Simulation summary

Task: estimate the r2SCAN meta-GGA result for yttrium copper silicide (YCuSi) in P6_3/mmc.
Answer: resistivity at 300 K of a square wire 8 nm wide in r2SCAN 66.6 μΩ cm

Task: estimate the DFT (PBE) result for cubic BaZrO3.
Answer: shear modulus 92 GPa and Young's modulus 229 GPa
In the lab, it shows a shear modulus of 103 GPa (cubic perovskite) and a Young's modulus of 243 GPa.

Q: What does HSE06 hybrid DFT give for LiCuIn2Se4 in I-4?
A: The computed least direct gap is 1.53 eV.
In the lab, LiCuIn2Se4 (alloy, I-42d) shows a band gap of 1.5 eV.

Task: estimate the r2SCAN+D4 result for C2S4F2 in P-1.
Answer: net moment 0.00 μB per atom

Q: What does DFT (PBEsol) give for ZrTaCN in P4/mmm?
A: The energy of formation is -1.24 eV per atom.

Task: estimate the r2SCAN meta-GGA result for cobalt iridium carbide (Co2Ir7C) in P-3m1.
Answer: volume 12.6 Å³ per atom

Task: estimate the PET-OMat-S+D3(BJ) (machine-learned potential) result for MoSSe in P-6m2 ((0001) biaxial strain, ε = -1.5%).
Answer: volume 18.1 Å³ per atom

Q: What does r2SCAN meta-GGA give for Li8CrO6 in P63cm (remark: the magnetic order is undecided)?
A: The largest atomic moment is 1.48 μB, the magnetisation is 0.00 T and the lead of parallel spins over the best other order is 0.0 meV per magnetic atom.

Q: What does DFT (PBE) give for rutile MgF2 in P42/mnm (-1.5% biaxial strain in the (001) plane)?
A: The energy relative to the unstrained cell is 3.428 meV/atom and the mean in-plane stress, positive in tension is -2.784 GPa.

Task: estimate the revPBE+D3(BJ) result for tetragonal rutile SnO2 ((001) biaxial strain, ε = -1.5%).
Answer: volume 12.5 Å³ per atom
As measured, unstrained SnO2 (P42/mnm) has a volume of 11.92 Å³/atom (diffraction).

Task: estimate the HSE03 result for 1T-HfS2 in P-3m1 ((0001) biaxial strain, ε = -1%).
Answer: computed smallest direct gap 2.415 eV

Q: What does DFT (PBE) give for LaCuGa3 intermetallic in I4mm?
A: The density is 6.99 g/cm³, the energy above competing phases is -43 meV/atom, the cohesive energy is 3.68 eV/atom and the states at Fermi level is 0.37 per eV per atom.